r2SCAN meta-GGA predicts that Co5Pt (space group Cmmm, #65) has a site moments (Pt) of 0.37 μB.

r2SCAN meta-GGA predicts that CoNi2Ti (space group P4/mmm, #123) has a site moments (Ti) of -0.33 μB, a site moments (Co) of 0.95 μB and a site moments (Ni) of 0.25 μB.

r2SCAN meta-GGA predicts that C3Sc4Sn3V2 (space group C2/c, #15) has a site moments (V) of 0.45 μB.

r²SCAN+U+rVV10 predicts that Cl6Rb3Ti (space group P-1, #2) has a site moments (Ti) of 0.83 μB.

r2SCAN meta-GGA gives F6NbZn (space group C2/m, #12) a site moments (Nb) of 0.49 μB.

r2SCAN meta-GGA gives FeNi4Rh4 (space group I4/mmm) a site moments (Fe) of 3.18 μB, a site moments (Ni) of 0.89 μB and a site moments (Rh) of 0.79 μB.

r²SCAN+U predicts that Cl6PuU (space group R-3, #148) has a site moments (U) of 2.70 μB and a site moments (Pu) of 4.75 μB.

r2SCAN meta-GGA predicts that Co6Hf5Sc (space group Cmmm, #65) has a site moments (Sc) of -0.23 μB.

r2SCAN meta-GGA gives Ac2MnPuS6 (space group R-3) a site moments (Mn) of 4.13 μB and a site moments (Pu) of 4.26 μB.

r²SCAN+rVV10 predicts that La2NpRb3Te6 (space group C2/m, #12) has a site moments (Np) of 3.86 μB.

r²SCAN+rVV10 predicts that La2PaS6Tl2 (space group C2/m, #12) has a site moments (Pa) of 0.88 μB.

r2SCAN meta-GGA predicts that EuGeLi2O4 (space group I-42m, #121) has a site moments (Eu) of 6.74 μB.

r2SCAN meta-GGA predicts that MnCo5Al4 (space group P4/mmm) has a site moments (Mn) of 3.17 μB.

r2SCAN meta-GGA gives Mg2TiZn6 (space group P6/mmm, #191) a site moments (Ti) of 0.99 μB.

r2SCAN meta-GGA predicts that CeIn2 (space group Imma, #74) has a site moments (Ce) of 1.22 μB.

r²SCAN+U+rVV10 predicts that rhombohedral Br3Cr has a site moments (Cr) of 2.91 μB and a site moments (Br) of -0.06 μB. In the lab, it shows an ordered moment of 2.74 μB (rhombohedral layered, for Cr, 6 K, neutron powder diffraction).